DFT results

Formula, Space group, System, Method, Remark, Result, experiment
SnGe4Si7, Cm, "Al substituting for Ge (site 3 of 4), 1 in 12", rev-vdW-DF2, doubtful: it includes the strain energy of another functional's geometry, substitution energy 0.20 eV, -
CsAgMnTe₃, "P2₁/m, monoclinic", -, HSE06 hybrid DFT, -, theoretical bandgap 0.00 eV, -
Sr-åkermanite (Sr₂MgSi₂O₇), "P-42₁m, tetragonal", -, r2SCANh, -, volume per atom 13.7 Å3/atom, "volume 13.81 Å³/atom (293 K, diffraction)"
Sc8AsP3Te3, R-3m, -, r2SCAN meta-GGA, -, density of states at the Fermi level with spin-orbit coupling 0.50 per eV per atom, -
HfAgZn₂, "Cmcm, orthorhombic", -, r2SCAN meta-GGA, -, Hf 5d partial density of states at the Fermi level per eV per Hf atom 1.36; Ag 4d partial density of states at the Fermi level per eV per Ag atom 0.064; Zn 3d partial density of states at the Fermi level per eV per Zn atom 0.016, -
TmPtIn, "P-62m, hexagonal", -, r2SCAN meta-GGA, -, "electron–phonon coupling constant λ 0.52; Σλ_ν/λ for the three lowest phonon branches (ν = 1–3) 24 %; Tc (superconducting, no 4f moments) 0.89 K; anisotropic superconducting Tc neglecting 4f magnetic moments 0.92 K; McMillan estimate of Tc with the 4f electrons treated as non-magnetic 1.0 K; Allen–Dynes Tc neglecting 4f magnetic moments 1.0 K", -
Zr₄Fe₇Si₆, "Im-3m, cubic", -, r2SCAN meta-GGA, -, formation energy -0.51 eV/atom, -
Y₅ON₄, "Immm, orthorhombic", -, r2SCAN meta-GGA, -, shear modulus 123 GPa; Young's modulus of elasticity 296 GPa; transverse contraction ratio 0.21; ρ_calc 5.93 g/cm3; bulk modulus 168 GPa; universal anisotropy 0.00, -
CaAgAlF₆, "P-31c, trigonal", -, r2SCAN meta-GGA, -, B/G 2.53; longitudinal speed of sound 5.27 km/s; shear wave velocity 2.68 km/s; Debye-averaged speed of sound 3.01 km/s; Debye temperature (ΘD) 377 K; theoretical minimum κL 1.1 W m-1 K-1, -
AgCu₂PS₄, "I-42m, tetragonal", F on the S site, r2SCAN with HSE06 band edges, -, transition level (-/+) above Ev 1.20 eV; transition level (-/+) below Ec 1.33 eV, -
Mn2As3, R-3c, -, r2SCAN meta-GGA, -, Mn 3d partial density of states at the Fermi level per eV per Mn atom 0.42; As 4s partial density of states at the Fermi level per eV per As atom 0.017; As 4p partial density of states at the Fermi level per eV per As atom 0.26, -
Sc₆Ga₅Al, "Immm, orthorhombic", -, r2SCAN meta-GGA, -, width of the hyperbolic region 0.00 eV; average interband ε₂ between 800 and 2500 nm 27, -
Na₂AgTcF₈, "Cmmm, orthorhombic", -, r2SCAN meta-GGA, -, E_above_hull 21 meV atom⁻¹; cohesive energy 3.94 eV/atom; ρ_calc 3.92 g/cm3, -
Ta₂Nb₂CN₃, "Cm, monoclinic", -, HSE06 hybrid DFT, -, theoretical bandgap 0.00 eV, -
Cu₂NiAl, "Pmmn, orthorhombic", -, r2SCAN meta-GGA, -, average Bader volume per Cu atom 13.1 Å^3; average Bader volume per Ni atom 14.2 Å^3; average Bader volume per Al atom 6.2 Å^3, -
TaRh₃, "P6₃/mmc, hexagonal", -, MACE-MPA-0 (machine-learned potential), -, volume per atom 14.8 Å3/atom, TaRh3 (Pm-3m): volume 14.38 Å³/atom (diffraction)
(001)-oriented ScCo₂CP surface, "Cmcm, orthorhombic", "top layer ScP, then Co and, on the other side, top layer Co, then C", r2SCAN meta-GGA, -, average surface energy 2.30 J/m^2; mean direction-averaged surface stress (tensile positive) 2.6 N/m, -
Sc₄RhPd₂Au, "R-3m, rhombohedral", -, r2SCAN meta-GGA, -, interband imaginary permittivity ε″ at 0.5 eV 51; interband imaginary permittivity ε″ at 0.75 eV 31; interband imaginary permittivity ε″ at 1 eV 17; interband imaginary permittivity ε″ at 1.25 eV 11; interband imaginary permittivity ε″ at 1.5 eV 7.5; interband imaginary permittivity ε″ at 2 eV 7.5, -
YGa₆/c-BN(001), -, -, r2SCAN with HSE06 band edges, this method failed its lab check, Schottky barrier to the conduction band 2.93 eV; Schottky barrier to the valence band 2.85 eV, -
C₂₆H₂₀B₂Cl₂N₄O₄, "P-1, triclinic", -, r2SCAN+rVV10, -, pressure coefficient of the band gap dE_g/dP -73.9 meV/GPa; theoretical V(dE_g/dV) 0.91 eV; theoretical derivative of the smallest direct gap with respect to ln V 0.93 eV; bulk modulus 12.3 GPa, -
CaB₂O₄(I), -, -, r2SCAN meta-GGA, -, formation energy -2.91 eV/atom, "formation enthalpy -2030.9 kJ/mol (single crystal, 298 K)"
Ca₂PdNbO₆, "P2₁/m, monoclinic", -, r2SCAN meta-GGA, -, energy offset ΔE to the next same-spin valence band 0.00 eV, -
BaP₆N₁₂H₄, "Fmm2, orthorhombic", -, r2SCAN meta-GGA, -, E_above_hull 0.0 meV atom⁻¹; cohesive energy 4.56 eV/atom; ρ_calc 3.19 g/cm3, -
Na₄Zn₃Se₅, "Pnma, orthorhombic", As on the Se site, "the study of a defect (r2SCAN, against HSE06's band edges)", -, "photon energy at the acceptor emission maximum 0.85 eV; E_form (mid-gap Fermi level, growth conditions favoring the defect) 1.01 eV", -